Simulation summary

BiI3 (space group #63); r²SCAN+rVV10; volume per atom: 39.9 Å³ per atom; vs experiment: BiI3 (R-3): volume 42.23 Å³/atom (diffraction)